At the r²SCAN+SOC level, FePtF6 (R-3) shows a calculated band gap of 0.00 eV.
At the hybrid DFT (HSE06) level, ordered TlGaSe0.5Te1.5 (Fmm2) shows a calculated band gap of 0.71 eV.
At the hybrid DFT (HSE06) level, WO2Br2 (Cc) shows a calculated band gap of 2.00 eV.
According to hybrid DFT (HSE06), MgCdZnS3 (Imm2) has a calculated band gap of 3.06 eV.
At the hybrid DFT (HSE06) level, Mg3PbSe4 (Pmmm) shows a calculated band gap of 0.94 eV.
According to DFT (LDA), B2NAs (P-4m2) (-1.6% uniaxial strain along [001]) has a calculated band gap of 0.00 eV.
According to hybrid DFT (HSE06), ordered Hf0.5Ti0.5Se2 (Imma) has a calculated band gap of 0.19 eV.
According to HSE06+D3(BJ), WSSe (Cm) has a calculated band gap of 1.27 eV. When WSSe (P3m1) is measured, the optical gap is 1.84 eV (film, 1 layer, photoluminescence band centre).
According to HLE17, Mg3Hf2ZrIr3In3 (Imm2) has a calculated band gap of 0.44 eV.
According to optB88-vdW, ordered Mg0.4Cd0.6S0.6Se0.4 (R3m) (ε_biax = +3% in the (0001) plane, all other strains zero) has a calculated band gap of 0.81 eV.
According to r²SCAN+rVV10, α-K2ZnBr4 has a calculated band gap of 4.27 eV.
At the AM05 level, Sr2ZnO2Br2 (C2/m) ((100)-plane biaxial strain: -1%) shows a calculated band gap of 3.65 eV.